Simulation summary

At the r2SCAN+rVV10 with HSE06 band edges level, a cubic calcium oxide (100)/rock-salt magnesium oxide (100) heterostructure shows a valence band offset of CaO with respect to MgO of 0.789 eV and a conduction band offset of CaO with respect to MgO of -0.592 eV.
At the GGA-PBEsol level, Ge3Sn8C [P3m1] (under biaxial strain of -3% in the (0001) plane) shows a theoretical bandgap of 0.00 eV.
At the r²SCAN level, Al2Pd5Ta [I4/mmm] shows a mean atomic volume of 14.7 Å³/atom.
According to r²SCAN, Dy4Sb3 [I-43d] has a room-temperature resistivity of 120.0 μΩ·cm.
At the r²SCAN level, Heusler GaMnCo2 shows a density of states N(E) averaged over approximately E_F ± 0.2 eV of 0.670 states/eV per atom, an average electron speed at the Fermi level of 2.279 10⁵ m/s, a spin polarisation in the vicinity of the Fermi level of 15.95 % and a maximum spin magnetic moment on a single atom of 3.003 μ_B. When it is measured, the ordered moment is 3 μB (L21, for Mn).
At the r²SCAN level, SnAg5Sr6 [Cmmm] shows a theoretical band gap including spin-orbit coupling of 0.00 eV.
At the r²SCAN level, a D022 Ni3V(101) slab [I4/mmm] (terminated by Ni over Ni and V and, on the other side, terminated by Ni over V) shows a mean specific surface energy of 3.18 J m⁻² and an average of the principal surface stresses (mean of both faces, tension positive) of 2.8 N/m.
According to r2SCAN+rVV10, amorphous Hf0.74Sc0.26O1.87 (remark: a learned potential made the glass) has a minimum thermal conductivity κ_min at 300 K from the Cahill model of 0.94 W/m-K, a high-temperature minimum thermal conductivity (Cahill model) of 1.1 W/m-K, a longitudinal wave velocity of 4.92 km/s and a v_T of 2.58 km/s.
According to r2SCAN+rVV10, BiRb5O4F2 [Amm2] has a V_zz(Bi) of -3.37 ×10²¹ V/m², a Bi quadrupolar asymmetry parameter η_Q of 0.40, an unsigned quadrupole coupling constant (QCC) of Bi of 34.4 MHz, a frequency of the uppermost Bi NQR line of 5.65 MHz, a V_zz(F) of 1.04 ×10²¹ V/m² and a F quadrupolar asymmetry parameter η_Q of 0.90.
At the r2SCAN+rVV10 level, C16H13N3O6S [P-1] shows a C 2p PDOS per atom integrated over occupied states of 2.7, a barycentre of the filled part of the C 2p band referenced to the valence band edge E_v of -4.77 eV, a H 1s PDOS per atom integrated over occupied states of 0.6, a barycentre of the filled part of the H 1s band referenced to the valence band edge E_v of -5.56 eV, an O 2p PDOS per atom integrated over occupied states of 4.6 and a barycentre of the filled part of the O 2p band referenced to the valence band edge E_v of -3.30 eV.
At the r²SCAN level, Zn4Au2Cu3 [C2/m] shows an intraband plasma frequency of 8.39 eV, a Fermi velocity v_F (rms) of 11.9 ×10⁵ m/s, a product of electrical resistivity ρ and carrier mean free path λ of 8.54 ×10⁻¹⁶ Ω m², a smallest intraband plasma frequency of 7.80 eV, a maximum plasma frequency of 9.27 eV and a resistivity × MFP along the best axis of 7.24 ×10⁻¹⁶ Ω m².
At the derived from AMSET without the carriers' screening of phonons (r2SCAN's bands fitted to HSE06's, with spin-orbit coupling), and from the phonons' Boltzmann equation (r2SCAN) level, Cu2BaGeSe4 [P3121] shows a peak p-type ZT at 900 K with the lattice thermal conductivity scaled from 300 K of 0.73.
At the r²SCAN level, Al6Au2Ba2Si3 [I4mm] shows an avg. Bader vol. (Ba) of 24.8 Å³, an avg. Bader vol. (Au) of 35.8 Å³, an avg. Bader vol. (Al) of 9.7 Å³ and an avg. Bader vol. (Si) of 30.1 Å³.
According to PBEsol+DMFT at 600 K with a fixed double counting, paramagnetic, CoMg [Fd-3m] (double counting: fixed, kelvin: 600) has a paramagnetic DMFT band gap of 0.0 eV, an effective mass enhancement from dynamical mean-field theory of 1.60, a DMFT electronic specific heat coefficient per formula unit of 6.5 mJ/(mol K²), a maximum single-axis long-lived local moment of the paramagnetic phase from DMFT of 0.50 μ_B and a largest instantaneous local magnetic moment along one axis from DMFT of 1.48 μ_B.
According to r²SCAN, betaII-FeLi2SiO4 has a mean atomic volume of 10.2 Å³/atom. In the lab, it shows a volume of 10.44 Å³/atom (diffraction).
According to r2SCAN with HSE06 band edges, the Hf self-interstitial in ordered Hf0.5Zr0.5O2 [P-1] (remark: further charges may be stable) has a (+3/+4) level relative to the valence band maximum of 3.03 eV, a (+3/+4) level's depth below the conduction band minimum of 2.35 eV, a (+2/+3) level relative to the valence band maximum of 3.58 eV, a (+2/+3) level's depth below the conduction band minimum of 1.80 eV, a (+1/+2) level relative to the valence band maximum of 3.94 eV and a (+1/+2) level's depth below the conduction band minimum of 1.44 eV.
At the r²SCAN level, PdRhBaAs2 [I-4m2] shows a first-neighbor distance r(Pd–As) of 2.48 angstrom, a first-neighbor distance r(Rh–As) of 2.48 angstrom and a first-neighbor distance r(Ba–As) of 3.51 angstrom.
At the r2SCAN+rVV10 level, amorphous Zr50Bi40Ti10 oxide (remark: a learned potential made the glass) shows a ρ of 6.806 g cm⁻³, a Young modulus of 92.9 GPa, a ⟨CN_cation⟩ of 5.93, an average distance between bonded atoms of 2.180 angstrom and a formation energy relative to the pure elements of -2.78 eV per atom.
At the r²SCAN level, IrLa2SrBa [P4/mmm] shows an avg. Bader vol. (Ba) of 44.9 Å³, an avg. Bader vol. (Sr) of 26.0 Å³, an avg. Bader vol. (La) of 44.1 Å³ and an avg. Bader vol. (Ir) of 44.8 Å³.
According to r2SCAN+rVV10, Fr2Te2Se3 [C2/m] has a mean atomic volume of 37.7 Å³/atom.
According to r²SCAN, RuRb2Te3O12 [R-3m] has a V_zz(Rb) of 0.58 ×10²¹ V/m², a Rb quadrupolar asymmetry parameter η_Q of 0.00, an unsigned quadrupole coupling constant (QCC) of Rb of 1.86 MHz, a frequency of the uppermost Rb NQR line of 0.930 MHz, a V_zz(Ru) of -15.3 ×10²¹ V/m² and a Ru quadrupolar asymmetry parameter η_Q of 0.00.
At the r²SCAN level, IrCoSe6 [P-1] shows a Co 3d projected DOS at the Fermi level (states/eV per Co atom) of 0.098, an Ir 5d projected DOS at the Fermi level (states/eV per Ir atom) of 0.076 and a Se 4p projected DOS at the Fermi level (states/eV per Se atom) of 0.059.
According to r2SCAN+rVV10, AlBa2 [I4/mmm] has a real part of the dielectric constant at a wavelength of 633 nm of -3.7 and an imaginary dielectric function ε_2(633 nm) of 12.
At the r2SCAN+rVV10 level, Ni2Ac2Se [R-3m] shows a mean imaginary dielectric constant ε₂ due to interband transitions at wavelengths of 800 to 2500 nm of 17.